Calculated properties

Calculations on a random alloy of Ni0.5Mo1.5B (space group I4/mcm, no. 140) with r2SCAN meta-GGA yield an alloy formation energy relative to the end members of 87.2 meV/atom, an interaction parameter Ω of 0.698 eV per shared site, a density of 8.95 g/cc and a volume in excess of the Vegard's law prediction of 2.0 %. With r2SCAN meta-GGA, we obtain for Dy2LuPbB (space group P4/mmm, no. 123) a V/N of 24.7 Å^3/atom. As measured, Tl2CdSnSe4 (I-42m) has a band gap of 1.32 eV (300 K, optical absorption). Calculations on Tl2CdSnSe4 (space group I-42m, no. 121) with PBE+D3 yield a calculated E_gap of 0.55 eV. Calculations on silver metagermanate (space group Cmc21, no. 36) with r2SCAN meta-GGA yield a modulus of rigidity of 22.4 GPa, an E-modulus of 61.3 GPa, a Poisson's ratio of 0.37, a density of 6.52 g/cc, a K of 75.5 GPa and a universal elastic anisotropy index of 1.3. Calculations on MgMoF6 (space group R-3, no. 148) with r²SCAN+U yield a density of 3.67 g/cc and an energy relative to competing phases of -35 meV/atom. With r²SCAN with spin–orbit coupling, we obtain for Sr3O2(SO4) (space group Cmc21, no. 36) a spin splitting ΔE_VB of 0.00 meV and a SOC-induced conduction-band spin splitting of 0.00 meV. With r²SCAN+rVV10 and r²SCAN, we obtain for NH4BAsO4F (space group Cc, no. 9) a k²_max (thickness-shear mode) of 1.2 %, a largest thin-film piezoelectric coefficient e_31,f of 0.15 C/m² and a largest energy harvesting figure of merit e_31,f²/ε of 0.46 GPa. With HSE06 with spin–orbit coupling, we obtain for holes in Ga(SO4)F (space group C2/c, no. 15) a (S²σ/τ)_max at T = 300 K of 7.4 ×10¹⁰ W/(m K² s), a (S²σ/τ)_max at T = 600 K of 16 ×10¹⁰ W/(m K² s) and a (S²σ/τ)_max at T = 900 K of 21 ×10¹⁰ W/(m K² s). Calculations on holes in AgSn2(PO4)3 (space group R-3c, no. 167) with HSE06 with spin–orbit coupling (remark: The holes are so heavy that they may hop rather than move in bands, which the calculation assumes) yield an absolute Seebeck coefficient S(T = 900 K) at doping level N = 1e+18 cm⁻³ of 790 μV/K, an absolute Seebeck coefficient S(T = 900 K) at doping level N = 1e+19 cm⁻³ of 591 μV/K, an absolute Seebeck coefficient S(T = 900 K) at doping level N = 1e+20 cm⁻³ of 393 μV/K and an absolute Seebeck coefficient S(T = 900 K) at doping level N = 1e+21 cm⁻³ of 192 μV/K. With r2SCAN meta-GGA, we obtain for germania (space group P1, no. 1) a distance between the nearest germanium and oxygen atoms of 1.71 angstrom. With r2SCAN meta-GGA, we obtain for ZrVAl (space group Imma, no. 74) an incompressibility of 112 GPa. With DFT (PBEsol), we obtain for a sheet of cadmium bromide a calculated E_gap of 3.32 eV.